DFT results

CrB-type PrGa / r²SCAN / convex hull distance ΔE_hull 0.0 meV per atom / total density of states (TDOS) at E_F 0.82 per eV per atom / bare electronic specific heat coefficient γ 3.88 mJ/(mol K²) / ρ 6.48 g/cm3 / net magnetic moment excluding 4f moments 0.26 μB per formula unit
HfTiI₅Br (#38), superlattice, 2/2 stacking / PBEsol+DMFT / Sommerfeld coefficient γ 47.168 mJ/(mol K²)
Sc2Cr2Ge2C (C2/m) / r²SCAN / convex hull distance ΔE_hull 46 meV per atom / cohesive energy E_c 4.86 eV/atom / total density of states (TDOS) at E_F 0.38 per eV per atom / bare electronic specific heat coefficient γ 6.23 mJ/(mol K²) / ρ 5.45 g/cm3
LaMgPtAl (#36) / r²SCAN / convex hull distance ΔE_hull 14 meV per atom / cohesive energy E_c 4.60 eV/atom / total density of states (TDOS) at E_F 0.40 per eV per atom / bare electronic specific heat coefficient γ 3.80 mJ/(mol K²) / ρ 7.31 g/cm3 / formation energy with SOC -0.864 eV/atom
NaZn13 (Fm-3c) / r²SCAN / convex hull distance ΔE_hull 0.0 meV per atom / cohesive energy E_c 1.53 eV/atom / total density of states (TDOS) at E_F 0.11 per eV per atom / bare electronic specific heat coefficient γ 3.5 mJ/(mol K²) / ρ 6.60 g/cm3
TiRe₃Pd₁₀Cu₂ (#47) / PBEsol+DMFT / Sommerfeld coefficient γ 66.66 mJ/(mol K²)
Li₃Al(BO₃)₂ (#2) / r²SCAN / molar heat capacity at constant volume at 50 K 16 J/(mol K) / molar heat capacity at constant volume at 100 K 56 J/(mol K) / molar heat capacity at constant volume at 200 K 131 J/(mol K) / molar heat capacity at constant volume at 298 K 181 J/(mol K) / molar heat capacity at constant volume at 600 K 252 J/(mol K) / molar heat capacity at constant volume at 1000 K 280 J/(mol K)
LiBaAs (#187) / PET-OMAD-S (machine-learned potential) / wavenumber of the lowest-lying optical phonon at the Brillouin zone centre (negative if imaginary) 79.75 1/cm / linear CTE α_avg (300 K) 21.23 10⁻⁶/K / linear thermal expansivity normal to the c-axis at room temperature 18.11 10⁻⁶/K / α_c at room temperature 27.45 10⁻⁶/K / Grüneisen constant γ at room temperature 1.529 / isobaric heat capacity C_p at room temperature 71.37 J/(mol K)
TaNiCu (#187), (112̄0) face, 4.1 Å thick layer / PBEsol+DMFT / Sommerfeld coefficient γ 10.575 mJ/(mol K²)
Ca₂BiH (#129) / r²SCAN / molar heat capacity at constant volume at 50 K 31.2 J/(mol K) / molar heat capacity at constant volume at 100 K 56.0 J/(mol K) / molar heat capacity at constant volume at 200 K 72.0 J/(mol K) / molar heat capacity at constant volume at 298 K 80.4 J/(mol K) / molar heat capacity at constant volume at 600 K 92.4 J/(mol K) / molar heat capacity at constant volume at 1000 K 96.8 J/(mol K)
rock-salt SnAs (#225), spin-orbit: if heavy / Eliashberg theory (on r²SCAN's linear response, with PBEsol's spin-orbit correction) / r2SCAN-based isotropic Migdal–Eliashberg critical temperature corrected for spin-orbit interaction where applicable 1.8 K / T_c (anisotropic Eliashberg, r2SCAN, any SOC correction included) 1.8 K / λ_ep 0.56 / ω_ln 13.5 meV / linear specific heat coefficient γ_el (r2SCAN, incl. any SOC correction) 2.28 mJ/(mol K²) / clean-limit London penetration depth (r2SCAN, with any spin-orbit correction) 28 nm; vs experimental value: electron–phonon coupling constant 0.7 (NaCl-type (rock salt), by McMillan's formula, heat capacity with McMillan formula), Sommerfeld coefficient 2.18 mJ/(mol K²)
AsO₂ (#62) / r²SCAN+rVV10 / molar heat capacity at constant volume at 50 K 10.5 J/(mol K) / molar heat capacity at constant volume at 100 K 25.2 J/(mol K) / molar heat capacity at constant volume at 200 K 43.2 J/(mol K) / molar heat capacity at constant volume at 298 K 54.0 J/(mol K) / molar heat capacity at constant volume at 600 K 67.5 J/(mol K) / molar heat capacity at constant volume at 1000 K 72.0 J/(mol K)
CoSi (#14) / r²SCAN, harmonic / ratio of the frequencies just above and just below the lowest phonon gap in r2SCAN (1 for a gapless spectrum) 1 / ZPVE (r²SCAN) 54.7 meV per atom / r2SCAN vibrational entropy at 298 K 39.8 J/(mol K); vs experimental value: CoSi (P213): standard entropy 43.1 J/(mol K)
MnFe₃Ni₂ (#12) / PBEsol+DMFT / Sommerfeld coefficient γ 77.76 mJ/(mol K²)
V12Ga3As (Pmmm) / r²SCAN / convex hull distance ΔE_hull 37 meV per atom / cohesive energy E_c 4.52 eV/atom / total density of states (TDOS) at E_F 1.24 per eV per atom / bare electronic specific heat coefficient γ 46.9 mJ/(mol K²) / ρ 6.91 g/cm3
MnFeSi₂ (#123) / r²SCAN / convex hull distance ΔE_hull 123 meV per atom / cohesive energy E_c 4.52 eV/atom / total density of states (TDOS) at E_F 0.41 per eV per atom / bare electronic specific heat coefficient γ 3.84 mJ/(mol K²) / ρ 6.67 g/cm3
YNi3Ga2 (Cmmm) / r²SCAN / convex hull distance ΔE_hull 33 meV per atom / cohesive energy E_c 4.49 eV/atom / total density of states (TDOS) at E_F 0.72 per eV per atom / bare electronic specific heat coefficient γ 10.14 mJ/(mol K²) / ρ 7.69 g/cm3
Ca₄InSb (#123) / r²SCAN / convex hull distance ΔE_hull 35 meV per atom / cohesive energy E_c 2.95 eV/atom / total density of states (TDOS) at E_F 0.12 per eV per atom / bare electronic specific heat coefficient γ 1.74 mJ/(mol K²) / ρ 3.07 g/cm3 / formation energy with SOC -0.743 eV/atom
BaTi₄O₉ (#59) / r²SCAN / 300 K volume 12.60 Å3/atom / density at room temperature 4.45 g/cm3 / static bulk modulus 152 GPa / bulk modulus B at 0 K 149 GPa / bulk modulus B at room temperature 146 GPa / C_p(300 K) 269 J/(mol K); vs experimental value: density 4.6 g/cm³ (pycnometric)
LaO(O₂) (#63) / harmonic phonons (r²SCAN, with PBEsol's Born charges) / r2SCAN vibrational entropy at 298 K 94.8 J/(mol K) / r²SCAN-calculated harmonic lattice heat capacity C_v at 298 K 80.8 J/(mol K) / r2SCAN frequency of the highest-lying Γ phonon before the LO-TO correction 1229 1/cm / frequency of the most unstable phonon mode from r2SCAN (negative, or 0 if all modes are stable) 0 1/cm / lowest Γ-point optical phonon frequency (r2SCAN, negative if imaginary) 64 1/cm / r2SCAN phonon frequency averaged over all modes 317 1/cm
Cu₃BrF₄ (#15) / r²SCAN / convex hull distance ΔE_hull 57 meV per atom / cohesive energy E_c 3.48 eV/atom / total density of states (TDOS) at E_F 0.27 per eV per atom / bare electronic specific heat coefficient γ 5.12 mJ/(mol K²) / ρ 5.15 g/cm3
CrFeIr₂ (#25) / r²SCAN / convex hull distance ΔE_hull 35 meV per atom / cohesive energy E_c 5.79 eV/atom / total density of states (TDOS) at E_F 0.84 per eV per atom / bare electronic specific heat coefficient γ 7.92 mJ/(mol K²) / ρ 15.34 g/cm3 / formation energy with SOC -0.192 eV/atom
Pr2Ti2O5S2 (I4/mmm) / r²SCAN / vib. entropy (50 K) 14 J/(mol K) / vib. entropy (100 K) 59 J/(mol K) / vib. entropy (200 K) 161 J/(mol K) / vib. entropy (298 K) 244 J/(mol K) / vib. entropy (600 K) 416 J/(mol K) / vib. entropy (1000 K) 551 J/(mol K)
Ti₂ZnAl₃ (#65) / PBEsol+DMFT / Sommerfeld coefficient γ 8.616 mJ/(mol K²)